Computed values

## LaMgAg2In2 in No. 164
DFT-r2SCAN results
(ρλ)_max (worst transport axis): 15.9 ×10⁻¹⁶ Ω m²

## Mg2SbN in No. 166
DFT-r2SCAN results
shortest Mg–N bond length: 2.13 Å
shortest Mg–Sb bond length: 3.24 Å

## Gd2CuO4 in No. 64, (1 0 0) facet, top layer a half-occupied layer of CuO2, then Gd, from the bulk band edges
DFT-r2SCAN results
surface EA: 5.5 eV

## Ag3AsS3 in R3c
the RPA on formation and cohesion (on r2SCAN's orbitals) results
remark: from grey As
ACFDT-RPA formation energy: -0.15 eV/atom
experimental value: formation enthalpy -111.3 kJ/mol (powder, 298 K, high-temperature reaction calorimetry)

## LuOs2Al10 in No. 63
DFT-r2SCAN results
EFG Vzz (Lu): -4.90 ×10²¹ V/m²
quadrupole asymmetry parameter for lutetium: 0.87
magnitude of CQ(Lu): 414 MHz
highest nuclear quadrupole resonance frequency of lutetium: 81.4 MHz

## Zr4SnC2Sb in No. 187
r2SCAN+SOC results
density of states N(E) averaged over approximately EF ± 0.2 eV: 0.479 states/eV per atom

## La2Zn5Al3 in No. 115, under 1.5 GPa pressure
MACE-MPA-0 (machine-learned potential) results
volume per atom: 20 A^3/atom

## Rb5TlCl6 in No. 12
r2SCAN+rVV10 results
remark: without LO-TO splitting
maximum zone-center phonon frequency (no LO-TO splitting): 149 cm-1

## Fr2Ga2As2O7 in No. 44
DFT-r2SCAN results
EFG Vzz (Ga): -2.57 ×10²¹ V/m²
quadrupole asymmetry parameter for gallium: 0.05
magnitude of CQ(Ga): 10.6 MHz
highest nuclear quadrupole resonance frequency of gallium: 5.32 MHz
EFG Vzz (As): -24.1 ×10²¹ V/m²
quadrupole asymmetry parameter for arsenic: 0.04

## chalcopyrite ZnSnAs2 in I-42d, (103) surface
DFT-r2SCAN results
surface energy γ: 0.8 J/m^2

## Hf4PtCu in No. 123
DFT-HSE06 results
volume per atom: 19 A^3/atom

## CoPd2Pt5 in No. 139
DFT-r2SCAN results
(ρλ)_max (worst transport axis): 14.2 ×10⁻¹⁶ Ω m²

## C6H5F3N2OS in Pnma
r2SCAN+SOC results
spin splitting of the valence band: 0.00 meV
linear spin-splitting coefficient for holes: 0.00 eV Å
magnitude of the conduction-band spin splitting: 0.00 meV
spin-splitting strength α in the conduction band: 0.00 eV Å

## YCuOS in No. 4
DFT-HSE06 results
calculated band gap: 3.0 eV

## YRhGa in Pnma
DFT-r2SCAN results
free-carrier plasma frequency: 2.96 eV
rms band velocity at the Fermi level: 3.01 ×10⁵ m/s
resistivity–mean free path product (ρλ): 18.3 ×10⁻¹⁶ Ω m²
minimum unscreened plasma frequency: 2.53 eV
maximum plasma energy ħω_p: 3.27 eV
resistivity × MFP along the best axis: 15.6 ×10⁻¹⁶ Ω m²

## Y10Au3As8O10 in No. 79
DFT-r2SCAN results
N(EF): 0.052 per eV per atom

## ordered CsRb1.5K0.5TaO4 in No. 1
PBE0, of the electrons alone, at long wavelengths results
optical birefringence: 0.009
optical refractive index: 1.596

## Y5Hf3N8 in R-3m
DFT-r2SCAN results
elastic shear modulus: 155 GPa
Young modulus: 374 GPa

## Y2Pt4ZnAl3 in P-4m2
SevenNet-0 (machine-learned potential) results
E_form: -1.1 eV/atom

## Ca2LaInSe4 in No. 10
r2SCAN+rVV10 results
shortest Ca–Se bond length: 2.94 Å
shortest La–Se bond length: 3.00 Å
shortest In–Se bond length: 3.11 Å

## InGaZnO4 in P2/m, Zn on Ga's site next to a vacancy of In, an ordered alloy
DFT-HSE06 results
remark: the host may rearrange around Zn_Ga–v_In(-1); Zn_Ga–v_In can rearrange into a lower defect
E(-/3-) - E_VBM: 1.77 eV
E_CBM - E(-/3-): 1.22 eV

## Cu2BeSnSe4 in No. 82, beryllium-site vacancy
r2SCAN with HSE06 band edges results
remark: further charges may be stable
number of unpaired electrons (q = -1): 1
number of unpaired electrons (q = -2): 0.00

## ScAsS3 in No. 62, temperature: 300
r2SCAN+rVV10 results
c-axis lattice thermal conductivity at 300 K from the Boltzmann transport equation with r2SCAN: 1.97 W/mK

## Al6P3As2Sb in P-4m2
HISS results
calculated minimum direct band gap: 1.831 eV

## Sr2CuO2Cl2 in No. 139
DFT-HSE06 results
calculated lowest direct bandgap: 3.55 eV

## Y3NiRh2 in No. 123
DFT-r2SCAN results
interband contribution to ε2 at 3 eV: 10
interband contribution to ε2 at 5 eV: 8.8

## C20H4B2F10 in P-1, (01-1) surface
r2SCAN+rVV10 results
surface energy γ: 0.1 J/m^2

## MgSiN2(100)–Co(0001) interface
r2SCAN+rVV10 with HSE06 band edges results
electron barrier height: 3.20 eV

## Sc2TeO6 in No. 136, antimony at the tellurium position
r2SCAN with HSE06 band edges results
remark: further charges may be stable
ZPL energy for electron capture by the 0 charge state: 3.74 eV
relaxation energy for electron capture in charge state 0: 1.04 eV
avg. phonon energy (e⁻ capture at q = 0): 60 meV
lower limit on the Huang–Rhys factor for electron capture by a center of charge 0: 17.3
classical barrier height Eb for radiationless electron capture at defect charge 0: 1.76 eV
PL peak position for radiative electron capture by the 0 charge state: 2.70 eV

## ScHf2Mn9 in No. 1
DFT-r2SCAN results
remark: metallic, and in good metals electrons carry most of the heat
Pugh ratio (K/G): 1.08
longitudinal speed of sound: 4.49 km/s
transverse speed of sound: 2.90 km/s
Debye sound velocity vD: 3.18 km/s
Debye temperature TD: 375 K
minimum phonon thermal conductivity: 0.90 W/mK

## MgTi2O2(PO4)2 in No. 14, fluorine at the oxygen position, 4e site, x = 0.23, y = 0.16, z = 1.0, in the growth limit that most favours the defect
r2SCAN with HSE06 band edges results
remark: further charges may be stable; Its formation energy is below zero at every Fermi level, so either the crystal takes up this defect in bulk, or a competing phase that would limit it isn't listed
formation energy at the VBM for charge state +1: -3.81 eV
formation energy at the VBM for charge state 0: -0.31 eV

## Sc6Ru5Si in No. 65, (0 0 1) facet, top layer a half-occupied layer of Ru2Si, then 3 Sc
DFT-r2SCAN results
surface energy γ: 1.8 J/m^2